According to r2SCAN meta-GGA, Nd<sub>4</sub>N<sub>2</sub>Se<sub>3</sub> (C2/c) has a C<sub>V</sub> at 50 K of 75.6 J/(mol K), a C<sub>V</sub> at 100 K of 138.6 J/(mol K), a C<sub>V</sub> at 200 K of 184.5 J/(mol K), a C<sub>V</sub> at 298 K of 202.5 J/(mol K), a C<sub>V</sub> at 600 K of 217.8 J/(mol K) and a C<sub>V</sub> at 1000 K of 222.3 J/(mol K). At the PET-MAD, harmonic, on a structure that the potential relaxed and DFT didn't level, Pt<sub>2</sub>O<sub>2</sub>(SeO<sub>3</sub>) (Cmcm) shows an upper-to-lower edge frequency ratio of the lowest phonon band gap (machine-learning potential, 1 if no gap) of 1.02, an E<sub>ZP</sub> (ML potential) of 68.9 meV atom⁻¹ and a vibrational entropy at 298 K from a machine-learning potential of 160.8 J/(mol K). According to r2SCAN, harmonic, Li<sub>2</sub>PtAl<sub>2</sub> (R-3m) has an ω<sub>upper</sub>/ω<sub>lower</sub> of the lowest phonon gap (r2SCAN, 1 if none) of 1.16, an E<sub>ZPE</sub> (r2SCAN) of 49.3 meV atom⁻¹ and a harmonic vibrational entropy at 298 K from r2SCAN of 120.5 J/(mol K). According to r2SCAN meta-GGA, CaAu<sub>2</sub>(SO<sub>4</sub>)<sub>4</sub> (C2/m) has a C<sub>V</sub> at 50 K of 76 J/(mol K), a C<sub>V</sub> at 100 K of 168 J/(mol K), a C<sub>V</sub> at 200 K of 288 J/(mol K), a C<sub>V</sub> at 298 K of 368 J/(mol K), a C<sub>V</sub> at 600 K of 490 J/(mol K) and a C<sub>V</sub> at 1000 K of 538 J/(mol K). According to r2SCAN meta-GGA, TiMo<sub>3</sub> (Immm) has a convex hull distance ΔE<sub>hull</sub> of 7 meV atom⁻¹, a crystal binding energy relative to isolated atoms of 5.53 eV per atom, a density of states at the Fermi level of 0.63 per eV per atom, an unrenormalized Sommerfeld coefficient γ<sub>0</sub> of 5.96 mJ/(mol K²) and a ρ of 8.93 g/cm^3. According to r2SCAN meta-GGA, ZrCoIr<sub>2</sub> (P4/mmm) has a convex hull distance ΔE<sub>hull</sub> of 68 meV atom⁻¹, a crystal binding energy relative to isolated atoms of 6.74 eV per atom, a density of states at the Fermi level of 0.64 per eV per atom, an unrenormalized Sommerfeld coefficient γ<sub>0</sub> of 6.00 mJ/(mol K²), a ρ of 14.87 g/cm^3 and a ΔH<sub>f</sub> (incl. SOC) of -0.572 eV per atom. According to r2SCAN meta-GGA, Sr2Al3Si4 (Cmce) has a convex hull distance ΔE<sub>hull</sub> of 156 meV atom⁻¹, a crystal binding energy relative to isolated atoms of 3.88 eV per atom, a density of states at the Fermi level of 0.34 per eV per atom, an unrenormalized Sommerfeld coefficient γ<sub>0</sub> of 7.29 mJ/(mol K²) and a ρ of 3.36 g/cm^3. According to r2SCAN meta-GGA, SrLaZnIn (F-43m) has a convex hull distance ΔE<sub>hull</sub> of 59 meV atom⁻¹, a crystal binding energy relative to isolated atoms of 2.82 eV per atom, a density of states at the Fermi level of 0.44 per eV per atom, an unrenormalized Sommerfeld coefficient γ<sub>0</sub> of 4.16 mJ/(mol K²) and a ρ of 5.58 g/cm^3. According to PBEsol+DMFT, SrPd<sub>2</sub>SnP (Fmm2) has a Sommerfeld parameter γ of 4.065 mJ/(mol K²). According to PBEsol+DMFT, L12 Ni3Sn (Pm-3m) has a Sommerfeld parameter γ of 9.108 mJ/(mol K²). As measured, Ni3Sn (P63/mmc) has a Sommerfeld coefficient of 9 mJ/(mol K²) (from the heat capacity, on a polycrystal). At the r2SCAN meta-GGA level, HfNb<sub>2</sub>Si (Cmcm) shows a convex hull distance ΔE<sub>hull</sub> of 76 meV atom⁻¹, a crystal binding energy relative to isolated atoms of 6.47 eV per atom, a density of states at the Fermi level of 0.77 per eV per atom, an unrenormalized Sommerfeld coefficient γ<sub>0</sub> of 7.28 mJ/(mol K²), a ρ of 9.01 g/cm^3 and a ΔH<sub>f</sub> (incl. SOC) of -0.503 eV per atom. At the r2SCAN meta-GGA level, SrIrP (P2<sub>1</sub>3) shows a C<sub>V</sub> at 50 K of 24.6 J/(mol K), a C<sub>V</sub> at 100 K of 45.6 J/(mol K), a C<sub>V</sub> at 200 K of 62.7 J/(mol K), a C<sub>V</sub> at 298 K of 68.4 J/(mol K), a C<sub>V</sub> at 600 K of 73.2 J/(mol K) and a C<sub>V</sub> at 1000 K of 74.1 J/(mol K). According to DFT (PBEsol), HfPtSi (P-62m) has a wavenumber of the lowest-lying optical phonon at the Brillouin zone centre (negative if imaginary) of 62.28 1/cm, a mean coefficient of linear thermal expansion at T = 300 K of 8.309 ppm/°C, a macroscopic Grüneisen parameter at 300 K of 2.137, a C<sub>p</sub>(300 K) of 69.66 J/(mol K) and a S_298.15 of 98.97 J/(mol K). According to r2SCAN meta-GGA, V<sub>7</sub>Fe<sub>6</sub> (R-3m) has a convex hull distance ΔE<sub>hull</sub> of 107 meV atom⁻¹, a crystal binding energy relative to isolated atoms of 4.67 eV per atom, a density of states at the Fermi level of 0.85 per eV per atom, an unrenormalized Sommerfeld coefficient γ<sub>0</sub> of 26.0 mJ/(mol K²) and a ρ of 7.17 g/cm^3. According to r2SCAN meta-GGA, MgIr<sub>3</sub>(SO<sub>4</sub>)<sub>6</sub> (R3) has a convex hull distance ΔE<sub>hull</sub> of 0.0 meV atom⁻¹, a crystal binding energy relative to isolated atoms of 4.50 eV per atom, a density of states at the Fermi level of 0.26 per eV per atom, an unrenormalized Sommerfeld coefficient γ<sub>0</sub> of 20.4 mJ/(mol K²), a ρ of 4.58 g/cm^3 and a ΔH<sub>f</sub> (incl. SOC) of -1.308 eV per atom. At the r2SCAN, harmonic, at constant volume level, Zr<sub>3</sub>N<sub>4</sub> (C2/m) shows an isochoric heat capacity at 298 K from r2SCAN harmonic lattice dynamics of 131.6 J/(mol K). At the r2SCAN meta-GGA level, CaLa<sub>3</sub>S<sub>4</sub> (Cmmm) shows a convex hull distance ΔE<sub>hull</sub> of 35 meV atom⁻¹, a crystal binding energy relative to isolated atoms of 5.62 eV per atom, a density of states at the Fermi level of 0.44 per eV per atom, an unrenormalized Sommerfeld coefficient γ<sub>0</sub> of 8.40 mJ/(mol K²) and a ρ of 4.87 g/cm^3. According to r2SCAN meta-GGA, LiNpCu<sub>2</sub>P<sub>2</sub> (P-3m1) has a convex hull distance ΔE<sub>hull</sub> of 0.0 meV atom⁻¹, a crystal binding energy relative to isolated atoms of 4.25 eV per atom, a density of states at the Fermi level of 0.10 per eV per atom, an unrenormalized Sommerfeld coefficient γ<sub>0</sub> of 1.38 mJ/(mol K²), a ρ of 7.85 g/cm^3 and a ΔH<sub>f</sub> (incl. SOC) of -0.805 eV per atom. At the PBEsol+DMFT level, VB<sub>2</sub> (R-3m) shows a Sommerfeld parameter γ of 4.413 mJ/(mol K²). As measured, VB2 (P6/mmm) has a Sommerfeld coefficient of 3.99 mJ/(mol K²) (from the heat capacity, on a strongly textured, nearly single-crystalline sample). At the r2SCAN meta-GGA level, La2Ag3In (Fmmm) shows a convex hull distance ΔE<sub>hull</sub> of 42 meV atom⁻¹, a crystal binding energy relative to isolated atoms of 3.53 eV per atom, a density of states at the Fermi level of 0.75 per eV per atom, an unrenormalized Sommerfeld coefficient γ<sub>0</sub> of 10.56 mJ/(mol K²) and a ρ of 7.85 g/cm^3. At the r2SCAN meta-GGA level, Y<sub>2</sub>GaSbO<sub>7</sub> (Imma) shows a S<sub>vib</sub> at 50 K of 11 J/(mol K), a S<sub>vib</sub> at 100 K of 46 J/(mol K), a S<sub>vib</sub> at 200 K of 132 J/(mol K), a S<sub>vib</sub> at 298 K of 207 J/(mol K), a S<sub>vib</sub> at 600 K of 372 J/(mol K) and a S<sub>vib</sub> at 1000 K of 505 J/(mol K). At the a learned potential, harmonic, on a structure that the potential relaxed and DFT didn't level, Zr<sub>5</sub>Si<sub>3</sub>B (P6<sub>3</sub>/mcm) shows an upper-to-lower edge frequency ratio of the lowest phonon band gap (machine-learning potential, 1 if no gap) of 1.04, an E<sub>ZP</sub> (ML potential) of 45.9 meV atom⁻¹ and a vibrational entropy at 298 K from a machine-learning potential of 225.9 J/(mol K). At the r2SCAN+U level, orthorhombic CaVO3 (Pnma) shows a S<sub>vib</sub> at 50 K of 3.0 J/(mol K), a S<sub>vib</sub> at 100 K of 18.0 J/(mol K), a S<sub>vib</sub> at 200 K of 57.0 J/(mol K), a S<sub>vib</sub> at 298 K of 92.0 J/(mol K), a S<sub>vib</sub> at 600 K of 168.0 J/(mol K) and a S<sub>vib</sub> at 1000 K of 229.0 J/(mol K). At the PBEsol+DMFT level, a (0 0 1) slab of Ni<sub>8</sub>Te (I4/mmm) (slab thickness = 3.6 Å) shows a Sommerfeld parameter γ of 320.94 mJ/(mol K²).